Simulation summary

When N on the Se site (N$_{Se}$) in ordered Hg$_{0.25}$Cd$_{0.75}$Se [P$\bar{4}$3m] (in the growth regime where the defect forms most readily) is calculated with r2SCAN+rVV10 with HSE06 band edges (remark: further charges may be stable), the formation energy with the Fermi level at midgap is 3.93 eV.

We ran HSE06+SOC on negative charge carriers (e⁻) in AlCuTe$_{2}$ [I$\bar{4}$2d] and found that its Seebeck coefficient α for a doping density of 1e+18/cm³ at 300 K is -525 μV/K, its Seebeck coefficient α for a doping density of 1e+19/cm³ at 300 K is -332 μV/K, its Seebeck coefficient α for a doping density of 1e+20/cm³ at 300 K is -171 μV/K and its Seebeck coefficient α for a doping density of 1e+21/cm³ at 300 K is -65 μV/K.

When Nd on the Ca site (Nd$_{Ca}$) in PdCa$_{2}$O$_{4}$ [Pbam] (in equilibrium with the competing phases the host would decompose into) is calculated with r2SCAN with HSE06 band edges (remark: further charges may be stable), the formation energy with the Fermi level at midgap is 0.25 eV.

We ran DFT-HSE06 on NpY$_{2}$Cs$_{3}$S$_{6}$ [C2/m] and found that its computed minimum direct energy gap is 1.86 eV.

When SnAg$_{2}$BaS$_{4}$ [I222] is calculated with strained cells' stresses (r2SCAN+rVV10), the longitudinal elastic modulus (AMSET input) is 67 GPa.

We ran r2SCAN+rVV10 on TaTl$_{3}$SeS$_{3}$ [R3m] and found that its ΔE$_{f}$ is -0.76 eV/atom.

We ran DFT-PBEsol on Cd$_{2}$SrAs$_{2}$ [P$\bar{3}$m1] (remark: without LO-TO splitting) and found that its highest phonon wavenumber at q = 0 (without LO–TO splitting) is 170 cm⁻¹.

When the NbPd$_{3}$ (001) [I4/mmm]/PdS$_{2}$ (001) [Pbca] interface is calculated with r2SCAN+rVV10 (remark: this method failed a lab check: work of separation), the work of separation (WoS) is 2.38 J m⁻².

We ran mBEEF on Zr$_{2}$CN [P4/mmm] (1/1 superlattice) and found that its density of states N(E) averaged over approximately E$_{F}$ ± 0.4 eV is 0.241 states/eV per atom.

When apatite-type Sr$_{5}$P$_{3}$O$_{12}$Cl is calculated with DFT-r2SCAN, the electron Fröhlich parameter α$_{e}$ is 3.14, the e⁻ polaron binding energy is 149 meV, the effective mass of the electron polaron is 0.94 m0 and the effective longitudinal optical phonon frequency is 46 meV.

We ran r2SCAN+rVV10 with HSE06 band edges on R-3m Sr3P2O8(01-12) on P3121 Te(10-10) and found that its valence band offset E$_{v}$(Sr$_{3}$P$_{2}$O$_{8}$) − E$_{v}$(Te) is -2.87 eV and its conduction band offset E$_{c}$(Sr$_{3}$P$_{2}$O$_{8}$) − E$_{c}$(Te) is 4.25 eV.

We ran DFT-HSE06 on the (010) facet of ordered Ta$_{0.5}$Nb$_{0.5}$Ge$_{2}$ [C2/m] (film thickness 10.1 Å) and found that its E$_{vac}$ − E$_{F}$ is 4.54 eV.

We ran r2SCAN+rVV10 on W$_{4}$VSe$_{10}$ [R3m] (temp. 300 K) and found that its median free path of the heat carriers is 160 nm, its median group velocity of heat-carrying phonons is 2.6 km s⁻¹ and its median relaxation time τ of the heat carriers is 55 ps.

When inverse perovskite AuK$_{3}$O is calculated with r2SCAN+rVV10, the shear modulus μ is 13.7 GPa, the elastic modulus (E) is 34.3 GPa, the negative ratio of transverse to axial strain is 0.26, the ρ is 3.95 g/cm3, the inverse volume compressibility is 23.5 GPa and the universal anisotropy index A^U is 0.86.

We ran DFT-PBEsol on Ag$_{3}$Cs$_{3}$As$_{2}$ [R$\bar{3}$m] and found that its hole effective mass (harmonic mean over directions) is 0.950 m0, its isotropic shear modulus μ (Hill approximation) is 8.11 GPa, its Hill-averaged Young's modulus is 21.66 GPa, its stiffness matrix element C11 is 33.64 GPa and its stiffness matrix element C12 is 11.86 GPa.

When ordered Sr$_{0.5}$Ca$_{0.5}$O [P4/mmm] is calculated with DFT-r2SCAN, the average on-site force constant of Sr is 161 N/m, the average on-site force constant of Ca is 106 N/m and the average on-site force constant of O is 102 N/m.

When InMg$_{5}$ [Cm] is calculated with DFT-r2SCAN, the occupation n_5s per In atom is 1.6, the occupied In 5s band centre relative to E$_{F}$ is -5.54 eV, the occupation n_5p per In atom is 3.3 and the occupied In 5p band centre relative to E$_{F}$ is -2.91 eV.

When FeVNb$_{6}$ [I4/mmm] is calculated with DFT-r2SCAN, the plasma frequency is 4.52 eV, the rms Fermi velocity ⟨v_F²⟩^(1/2) is 3.88 ×10⁵ m/s, the bulk resistivity × electron mean free path is 10.1 ×10⁻¹⁶ Ω m², the ħω_p,min is 3.01 eV, the maximum plasma frequency is 5.11 eV and the best-axis ρλ is 8.00 ×10⁻¹⁶ Ω m².

We ran r2SCAN+rVV10+SOC on the (110) facet of Ti$_{2}$Zr$_{2}$N$_{3}$ [C2/m] (film thickness 9.0 Å) and found that its E$_{vac}$ − E$_{F}$ is 3.28 eV.

We ran DFT-r2SCAN on Ir$_{3}$Os$_{3}$Cr$_{2}$ [Pm] and found that its absolute value of the spin moment μ$_{S}$ at the Cr site (SOC included) is 1.34 μB.

When Hg$_{2}$LiNaCl$_{6}$ [R$\bar{3}$] is calculated with r2SCAN+rVV10, the splitting of the top two valence bands is 0.00 eV.

When γ-NaAsSe2 [Pc] is calculated with r2SCAN+rVV10, the electron DOS mass m$_{de}$ is 1.0 m0, the effective density of states in the conduction band at 300 K is 2.7e+19 per cm³, the energy separation to the next conduction band is 0.07 eV, the hole mass is 2.5 m0, the hole density-of-states effective mass is 2.2 m0 and the N$_{v}$ at 300 K is 8.4e+19 per cm³.

We ran DFT-PBEsol on Ti2Nb2WRu3 [P4mm] (remark: doubtful) and found that its stiffness matrix element C12 is 178.9 GPa.

We ran a hybrid's calculation of manganese's light (HSE06 ΔSCF on r2SCAN+U's structure, scaled to measurement) on Ca$_{2}$LaZn$_{2}$Si$_{2}$O$_{12}$As [I4$_{1}$/acd] and found that its luminescence energy of divalent manganese is 1.59 eV.